DFT results

crystal	space group	system	observed	theory	remark	result
La2PdPt4Sb3	P-4m2	-	-	DFT-r2SCAN	-	zz component of the La electric-field-gradient tensor in its principal axis system -0.39 ×10²¹ V/m²; abs(C$_{Q}$) for La 1.92 MHz; highest NQR transition frequency for La 0.403 MHz; zz component of the Pd electric-field-gradient tensor in its principal axis system 3.12 ×10²¹ V/m²; η of the EFG at Pd 0.00
Immm Rb$_{2}$PtS$_{2}$(001)/Pnma YCrO$_{3}$(001)	-	-	-	r2SCAN+rVV10	-	interfacial work of separation 0.393 J m-2; closest atomic contact across the interface 2.76 Å; interfacial dipole -1.27 eV
Pd$_{5}$CuGa$_{6}$	Cmmm	-	-	DFT-r2SCAN	-	unscreened intraband plasma energy 6.41 eV; lowest of the three principal unscreened plasma energies 5.78 eV; lowest plasmon excitation energy 13.39 eV; quasi-static Q$_{LSPR}$ (−ε$_{1}$/ε$_{2}$) at 633 nm 0.59; solar-weighted absorptance of an optically thick sample 30 %; luminous transmittance of a 10 nm thick film 32 %
BaRhZnIn$_{2}$	P4/mmm	-	-	DFT-r2SCAN	-	(ρλ)_max (worst transport axis) 21.1 ×10⁻¹⁶ Ω m²; spin polarisation of the current 12 %
Y3CuTe2	C2/m	-	-	r2SCAN+rVV10	-	shear modulus G 26.3 GPa; Young's modulus (Y) 69.1 GPa; Poisson's ratio 0.32; D$_{calc}$ 5.95 g/cc; bulk modulus (K) 62.8 GPa; universal anisotropy index A^U 2.1
U3Bi4	I-43d	-	-	r2SCAN+rVV10	-	zz component of the Bi electric-field-gradient tensor in its principal axis system 16.1 ×10²¹ V/m²; η of the EFG at Bi 0.51; abs(C$_{Q}$) for Bi 165 MHz; highest NQR transition frequency for Bi 26.8 MHz
(NH$_{4}$)$_{2}$Se$_{2}$	Amm2	-	-	r2SCAN+rVV10	-	energy above the hull (EAH) 0.0 meV per atom; E$_{coh}$ 3.11 eV atom⁻¹; D$_{calc}$ 2.19 g/cc
CaZn2P2	P-3m1	-	volume 19.31 Å³/atom (diffraction)	DFT-r2SCAN	-	V/N 19.0 Å3/atom
rutile VO$_{2}$	-	-0.75% equibiaxial strain in (110)	unstrained VO2 (C4 (rutile type), P42/mnm): density 4.65 g/cm³; unstrained VO2 (tetragonal, P42/mnm): a = 4.549 Å	DFT-r2SCAN	-	a-axis length 4.529 Å; unit cell dimension c 2.809 Å; D$_{calc}$ 4.780 g/cc; mean nearest-neighbour distance 1.903 Å; shortest O–X distance (X in the first shell) 1.899 Å; longest O bond length in the first coordination shell 1.929 Å
LiFeS$_{2}$	I-42d	-	-	DFT-r2SCAN	-	ΔE$_{f}$ -0.96 eV atom⁻¹
zinc-blende AlAs	F-43m	Te on As's site next to interstitial H	-	DFT-HSE06	-	pair binding energy for $\mathrm{Te_{As}}^{1+}$ + $\mathrm{H_{i}}^{1-}$ -> ($\mathrm{Te_{As}}$-$\mathrm{H_{i}}$)$^{0}$ (energy released on pairing) 0.79 eV
ZrIr2	Fd-3m	-	-	DFT-r2SCAN	metallic, and in good metals electrons carry most of the heat	Pugh's ductility index (B/G) 2.01; P-wave velocity V$_{P}$ 5.31 km/s; shear-wave speed c$_{s}$ 2.91 km/s; Debye sound velocity v$_{D}$ 3.24 km/s; characteristic Debye temperature Θ 377 K; amorphous limit of the lattice thermal conductivity 0.94 W/mK